Computed values

Compound & Symmetry & Case & experimental value & Method & Remark & Result \\
\hline
monoclinic yttrium zirconium antimonide YZrSb$_2$ & No. 12 & - & - & vdW-DF3-opt1 & - & density of states within about 0.4 eV of the Fermi energy 0.487 states/eV per atom \\
triclinic TeSe & No. 1 & Te vacancy defect, 1a site at (0, 0, 0) & - & DD-RSH-CAM & further charges may be stable & trap level E$_t$ − E$_v$ (0/+2) 0.18 eV; trap depth E$_c$ − E$_t$ (0/+2) 0.71 eV \\
triclinic C$_{10}$H$_{18}$N$_8$O$_{14}$U & No. 2 & - & - & r2SCAN+rVV10 & - & incompressibility 14 GPa \\
rhombohedral Ga$_3$InSb$_2$As$_2$ & No. 160 & under an applied pressure of 8 GPa & - & optPBE-vdW & - & incompressibility 82 GPa \\
monoclinic intermetallic Y$_8$NiSn$_2$ & No. 12 & - & - & r2SCAN meta-GGA & - & density of states at the Fermi level 0.78 per eV per atom \\
orthorhombic holmium indium sulfide Ho$_3$InS$_6$ & No. 58 & - & - & r2SCAN meta-GGA & - & E$_{form}$ -1.99 eV/atom \\
CuCm2O4 & I4/mmm & - & - & r2SCAN+U & - & unscreened plasma frequency 0.98 eV; root-mean-square Fermi velocity 1.83 ×10⁵ m/s; electrical resistivity times electron MFP 100 ×10⁻¹⁶ Ω m²; minimum plasma energy ħω_p 0.44 eV; ħω_p (max) 1.16 eV; ρλ product along the best axis 74.9 ×10⁻¹⁶ Ω m² \\
amorphous Sn65Si25In10 oxide & - & - & - & r2SCAN+rVV10 & a learned potential made the glass & dielectric constant (electronic part) 3.76; ε$_s$ 11.4 \\
monoclinic GeP & C2/m & - & band gap 0.9 eV & G0W0 from r2SCAN & - & minimum direct gap from r²SCAN-based G₀W₀ 1.89 eV; minimum direct gap minus fundamental gap from G0W0 on top of r2SCAN 0.24 eV \\
cubic barium nickel iridium oxide Ba$_2$NiIrO$_6$ & No. 225 & - & - & HSE06 hybrid DFT & - & calculated direct gap E$_g$^dir 1.94 eV \\
monoclinic neodymium magnesium nickel oxide Nd$_2$MgNiO$_6$ & No. 14 & - & - & r2SCAN+U & - & G 90 GPa; elastic modulus (E) 228 GPa \\
orthorhombic CsIO$_3$ & No. 31 & - & - & r2SCAN meta-GGA & - & linear pressure coefficient of E$_g$ -150 meV/GPa; calculated change in band gap per unit volumetric strain 3.44 eV; calculated dE_g^dir/d ln V 3.44 eV; bulk modulus 23.0 GPa \\